Simulation summary

Within PET-OMAD-S (machine-learned potential), Tl4As3Bi [P-43m] is found to have a formation energy per atom of 0.20 eV/atom. LaNi4 [R-3m] was studied in r2SCAN (remark: the magnetic order is undecided), where its net magnetization equals 0.22 μB/atom. Within r2SCAN+U, CuNiAlF6 [P-31c] is found to have a largest spin magnetic moment in an atom-centered sphere of 1.73 μB. ordered Sn0.5Ge2.5C [Cmm2, No. 35] (at 8 GPa) was studied in HSE06, where its calculated band gap equals 0.00 eV. Within r2SCAN+SOC, electrons in the conduction band of Hg3Te2Cl2 [I2_13, No. 199] is found to have a highest power factor normalised by the relaxation time at 300 K of 10 ×10¹⁰ W/(m K² s), a highest power factor normalised by the relaxation time at 600 K of 28 ×10¹⁰ W/(m K² s) and a highest power factor normalised by the relaxation time at 900 K of 48 ×10¹⁰ W/(m K² s). Tl2NbOF5 [I4mm] was studied in r2SCAN+rVV10, where its energy above the convex hull equals 42 meV/atom, its cohesive energy equals 4.79 eV/atom, its theoretical density equals 6.40 g/cm3 and its spin-orbit-corrected formation energy per atom equals -2.659 eV/atom. Within PBEsol+DMFT, BaVN3 [Cmcm, No. 63] (at 16 GPa) is found to have a calculated band gap of 0.00 eV. Ti8C4N [R-3m, No. 166] was studied in r2SCAN, where its λ⟨ω²⟩ (r2SCAN, with any SOC correction) equals 622 meV² and its Allen-Dynes logarithmic average frequency ωln (r2SCAN, any SOC correction included) equals 39.7 meV. Within WC, Pt [Fm-3m] is found to have a cell volume per atom of 15.1 A^3/atom. In experiments on it, the volume is 15.08 Å³/atom (diffraction). ordered Ge0.6Si0.4 [Imm2, No. 44] was studied in HSE06, where its calculated largest spacing between adjacent energy levels near the Fermi level equals 0.909 eV and its calculated electronic gap between occupied and empty levels equals 0.909 eV. As measured, Ge0.6Si0.4 (alloy, amorphous) has an optical gap of 1.41 eV (film, hydrogenated alloy). Within r2SCAN+rVV10, Sb2Te3 [Pnma, No. 62] is found to have a cell volume per atom of 33.7 A^3/atom. As measured, Sb2Te3 (R-3m) has a volume of 31.97 Å³/atom (302 K, diffraction). Within r2SCAN, Ba3Rh2O9 [R-3c] is found to have a net magnetization of 0.00 μB/atom. Within r2SCAN, the Co3Pt4Cu(110) surface [P4/mmm, No. 123] (7.6 Å film) is found to have a surface energy per unit area of 2.12 J/m². Y6Pd5Au [Immm, No. 71] was studied in r2SCAN, where its L* equals 75, its CIELAB a* equals 5, its b* equals 19 and its C* equals 20. Within r2SCAN, BaNdInO4 [P2_1/c, No. 14] is found to have a me* of 0.37 m₀. Within PET-OMAD-S (machine-learned potential), Au substituting for Pt (site 2 of 5) in Pt12GaSn3 [P4/mmm] (1 in 24) is found to have an energy of substitution of 0.73 eV. HfZrSi2As2 [P4mm] was studied in HSE12s, where its cell volume per atom equals 17.7 A^3/atom. amorphous Ta2O5-Nb2O5 (46 mol% Nb2O5, balance Ta2O5) was studied in r2SCAN with HSE06's shift (remark: a learned potential made the glass), where its calculated Tauc gap equals 4.340 eV and its index of refraction at 633 nm equals 2.079. Within PBEsol+SOC, Rh3Zn2Sn [P-3m1] is found to have an intrinsic resistivity at 300 K of 4.8 uOhm cm. Within r2SCAN, Zn2Hg4Se5Te [P3m1, No. 156] (+3% biaxial strain in the (10-10) plane) is found to have a frequency of the lowest Γ-point optical mode (negative values denote imaginary frequencies) of 17.56 1/cm. Within HSE06, RbK4AuP2 [P6_3/mmc, No. 194] is found to have a calculated band gap of 1.21 eV. Within r2SCAN, HfMn2 [P6_3/mmc, No. 194] is found to have a cell volume per atom of 15.8 A^3/atom. Ni8Ir [I4/mmm] was studied in r2SCAN, where its bulk modulus K equals 231 GPa. Within r2SCAN, La2TeH4 [R-3m, No. 166] (remark: without LO-TO splitting) is found to have a highest phonon wavenumber at q = 0 (without LO–TO splitting) of 1009 1/cm. Within r2SCAN+U, CaUTaO6 [P-31c, No. 163] is found to have a formation energy per atom of -3.40 eV/atom. Within optPBE-vdW, the ordered W0.1Mo0.9(101) surface [P4/mmm, No. 123] (9.2 Å film) (remark: doubtful: it includes the strain energy of another functional's geometry) is found to have a surface energy per unit area of 3.28 J/m². Electrons in the conduction band of AgGa(SeO4)2 [C2/m, No. 12] was studied in r2SCAN+SOC, where its Seebeck coefficient α for a doping density of 1e+18/cm³ at 300 K equals -384 μV/K, its Seebeck coefficient α for a doping density of 1e+19/cm³ at 300 K equals -195 μV/K and its Seebeck coefficient α for a doping density of 1e+20/cm³ at 300 K equals -60 μV/K. YTi2N3 [I4/mmm] (+2% biaxial strain in the (001) plane) was studied in PET-OMat-S (machine-learned potential), where its cell volume per atom equals 11.7 A^3/atom. Within r2SCAN with HSE06 band edges, a C dopant on a N site in Sr2ZnN2 [I4/mmm, No. 139] (remark: further charges may be stable) is found to have a number of singly occupied orbitals in the +1 charge state of 2, a number of singly occupied orbitals in the 0 charge state of 1 and a number of singly occupied orbitals in the -1 charge state of 0.00. Within PET-MAD-S 1.6 (machine-learned potential), Ca2GeF8 [C2/m, No. 12] is found to have a bulk modulus K of 75 GPa. Within PBEsol, Ga3NSb2 [Pmm2] (on the lattice of Ga3NAs2) is found to have a near-Fermi-level density of states (DOS, window half-width ≈ 0.4 eV) of 0.212 states/eV per atom. Within r2SCAN, Mn3Pt [P-4m2, No. 115] is found to have a net magnetization of 0.00 μB/atom.